DFT results

## Nb2O7Sn2 in C2/m
HSE06 results
calculated minimum direct band gap: 2.75 eV
calculated band-gap energy (incl. SOC): 2.52 eV
calculated direct gap Eg,dir with spin-orbit coupling included: 2.73 eV
experiment: Nb2O7Sn2 (pyrochlore, cubic, Fd-3m): band gap = 2.22 eV (powder, UV-vis diffuse reflectance)

## BaCu2GeS4 in P3_121, T/K = 300
r²SCAN results
single-grain lattice thermal conductivity κl (a axis, 100 nm grain): 1.2 W/(m·K)
lattice thermal conductivity along the b axis within a single 100 nm grain: 1.2 W/(m·K)
phonon thermal conductivity in the c direction inside one 100 nm grain: 1.1 W/(m·K)

## beta-BaCu2S2
r²SCAN results
remark: doubtful: the differences between the cells may be largely numerical noise or rounding
min. optical phonon freq. at Γ (imag. as negative): 74.95 cm^-1

## Ga15Ho8Sb in P-6m2
HSE06 results
density: 8.23 g/cm^3
energy relative to competing phases: 44 meV per atom

## AgGaMg2Se4 in I-42m, [100], [001] shear strain component = +1.12%
GGA-PBEsol results
remark: without LO-TO splitting
maximum zone-center phonon frequency (no LO-TO splitting): 281 cm^-1

## K3NpSc2Te6 in C2/m
r²SCAN+rVV10 results
me*: 0.77 m0

## KF(100) on BaCO3(101)
r²SCAN+rVV10 with HSE06 band edges results
valence band offset of KF with respect to BaCO3: -1.73 eV
conduction band offset of KF with respect to BaCO3: 0.409 eV

## AlAsNi6 in P4/mmm
r²SCAN results
electronic density of states at the Fermi level N(EF): 0.56 per eV per atom

## AgCu2TaSe4 in P-42m, Sm on Ag's site
r²SCAN+rVV10 with HSE06 band edges results
remark: 4f levels left out
E(2+/+) - E_VBM: 0.77 eV
E_CBM - E(2+/+): 1.54 eV
E(+/0) - E_VBM: 1.54 eV
E_CBM - E(+/0): 0.77 eV
E(0/-) - E_VBM: 2.16 eV
E_CBM - E(0/-): 0.15 eV

## MnSe2Zr6 in P-62m
r²SCAN results
density: 7.11 g/cm^3

## C15H17FN2O5 in P2_1
r²SCAN+rVV10 results
ΔHf: -0.21 eV/atom

## VNi2/InGaP2(001) Schottky junction
r²SCAN with HSE06 band edges results
remark: this method failed its lab check
n-type barrier height: 0.86 eV
p-type barrier height: 0.87 eV

## As4Sn2Sr3 in C2/c
r²SCAN+rVV10 results
EFG Vzz (Sn): 9.87 ×10²¹ V/m²
η of the EFG at Sn: 0.64

## As26Ga27N in P1, Nb dopant on a Ga site
the study of a defect in HSE06 (with r²SCAN's lattice and size correction) results
donor level below the CBM (HSE06): 0.79 eV
ionisation energy of the defect's deepest level with respect to the nearer band edge (HSE06): 0.26 eV

## double perovskite strontium aluminum niobate, Al-on-Nb antisite defect
r²SCAN with HSE06 band edges results
0–0 transition energy for electron capture starting from charge state -1: 3.28 eV
Franck–Condon shift for electron capture at charge -1: 0.98 eV
⟨ħω⟩ (e⁻ capture, initial q = -1): 61 meV
lower bound to the Huang-Rhys S factor for electron capture at a centre in charge state -1: 16.1
classical NMP barrier (e⁻ capture, initial charge state -1): 1.34 eV
luminescence band maximum for radiative capture of an electron by the defect with charge -1: 2.30 eV

## λ-tantalum pentoxide in Pbam
HSE06 results
ΔHf: -2.92 eV/atom
experiment: Ta2O5 (phase not stated): formation enthalpy = -486 kcal/mol (298 K)

## BaMg2Sb2 in P-3m1, Mg on Ba's site, in the growth that favours it most
r²SCAN+rVV10 with HSE06 band edges results
formation energy (charge +2, Fermi level at VBM): 1.30 eV
formation energy (charge 0, Fermi level at VBM): 0.64 eV

## As2Sc7Te2 in Imm2
r²SCAN results
PDOS(EF) of scandium 3d orbitals per eV per atom of Sc: 0.67
PDOS(EF) of arsenic 4s orbitals per eV per atom of As: 0.007
PDOS(EF) of arsenic 4p orbitals per eV per atom of As: 0.039
PDOS(EF) of tellurium 5s orbitals per eV per atom of Te: 0.003
PDOS(EF) of tellurium 5p orbitals per eV per atom of Te: 0.035

## Cu9Sn2Y in P4/mbm
r²SCAN results
unscreened intraband plasma energy: 3.13 eV
lowest principal unscreened plasma frequency: 3.05 eV
lowest bulk plasmon energy: 14.11 eV
−Re(ε)/Im(ε) at a wavelength of 633 nm: 0.32
solar-weighted absorptance of an optically thick sample: 33 %
visible transmittance T_vis at a film thickness of 10 nm: 18 %

## cubic CdS(110) on InGaP2(100) [zincblende (110)]
r²SCAN+rVV10 results
remark: not checked against measurements
valence band offset of CdS with respect to InGaP2: -0.90 eV
conduction band offset of CdS with respect to InGaP2: -0.77 eV

## PdGeS in Pca21
r²SCAN results
largest thickness-shear coupling k²: 0.6 %
max. e31,f (clamped film): 0.63 C/m²
maximum piezoelectric energy-harvesting figure of merit (FOM): 1.4 GPa

## Cd4MgSe5 in R3m, +2.4% isotropic strain within the (0001) plane
HSE06 results
calculated bandgap: 1.60 eV

## AlAsIn4P4 in R3m
LDA results
remark: doubtful: the gap is so narrow that the bands may be inverted
me*: 0.04 m0

## Au2SbSn2 in Cc
HSE06 results
calculated band-gap energy (incl. SOC): 0.00 eV